DFT results

We ran r2SCAN+rVV10 on orthorhombic NaTl2SbS4 in Pmn2_1 and found that its nearest-neighbour bond length d(Sb–S) is 2.33 Å, its nearest-neighbour bond length d(Na–S) is 2.74 Å and its nearest-neighbour bond length d(Tl–S) is 2.88 Å.

When p-type carriers in rhombohedral Cd2TeS in R3m is calculated with HSE06 with spin–orbit coupling, the thermopower at 600 K for a doping level of 1e+18 cm⁻³ is 501 μV K⁻¹, the thermopower at 600 K for a doping level of 1e+19 cm⁻³ is 311 μV K⁻¹, the thermopower at 600 K for a doping level of 1e+20 cm⁻³ is 136 μV K⁻¹ and the thermopower at 600 K for a doping level of 1e+21 cm⁻³ is 38 μV K⁻¹.

We ran r2SCAN on a (01-12) slab of rhombohedral Ag6SbF12 in R-3 and found that its surface formation energy is 0.29 J/m^2.

When monoclinic SrMg2PbTe4 in P2/m is calculated with PBEsol (remark: doubtful), the effective mass of electrons is 0.21 m₀.

We ran r2SCAN+rVV10 on ZnAl2O4 spinel in Fd-3m (remark: the highest polar mode's) and found that its zone-centre transverse optical phonon frequency is 663 1/cm.

When orthorhombic GaAlPSb in Pmc2_1 is calculated with LDA, the volume is 23.7 Å³/atom.

When monoclinic Rb3CuCd2Cl9 in C2/m is calculated with r2SCAN+U+rVV10, the magnetic moment is 0.00 Bohr magnetons per atom.

We ran vdW-DF3-opt2 on monoclinic Ba4NaCuO6 in C2/m and found that its volume is 17.7 Å³/atom.

We ran r2SCAN+rVV10 on monoclinic Tl3AmS3 in P2_1/m and found that its nearest-neighbour bond length d(Am–S) is 2.77 Å and its nearest-neighbour bond length d(Tl–S) is 2.91 Å.

When trigonal TaCr2SiC4 in P3m1 (at a pressure of 4.5 GPa) is calculated with HSE12s, the magnetic moment is 0.62 Bohr magnetons per atom.

We ran r2SCAN on orthorhombic SrY2O4 in Cmcm (for T = 300 K) and found that its lattice thermal conductivity κL in the a direction is 11 W/(m·K), its phonon thermal conductivity along b is 7.5 W/(m·K) and its lattice thermal conductivity along the c axis is 6.2 W/(m·K). In the lab, SrY2O4 (Pnma) shows a thermal conductivity of 7.6 W/(m K) (polycrystal, 99% dense, 300 K, laser flash with DSC heat capacity).

When triclinic C13H15NO5 in P-1 is calculated with r2SCAN+rVV10, the n-type DOS effective mass is 6.9 m₀, the effective density of states in the conduction band at room temperature is 4.5e+20 per cm³, the energy separation to the next conduction band is 0.15 eV, the valence-band hole effective mass is 11 m₀, the hole DOS mass mdh is 8.5 m₀ and the 300 K effective density of valence-band states NV is 6.2e+20 per cm³.

When monoclinic CeTb3N4 in P2/c is calculated with HSE06 (remark: 4f levels left out), the calculated band gap Eg is 0.00 eV.

We ran HSE06 with spin–orbit coupling on rhombohedral CaZrN2 in R-3m and found that its intrinsic S at T = 900 K (DOS scattering model) is -294 μV K⁻¹.

When monoclinic Cu4(SO4)Te in P2_1/c is calculated with r2SCAN+rVV10, the heat of formation is -0.76 eV per atom.

We ran phonons alone in r2SCAN, at 300 K on hexagonal ScAlB4 in P6/mmm (spin-orbit: if heavy) and found that its resistivity due to electron-phonon scattering at room temperature is 7.68 uOhm cm and its electron mean free path λ at room temperature (r2SCAN, with any SOC correction) is 16.6 nm.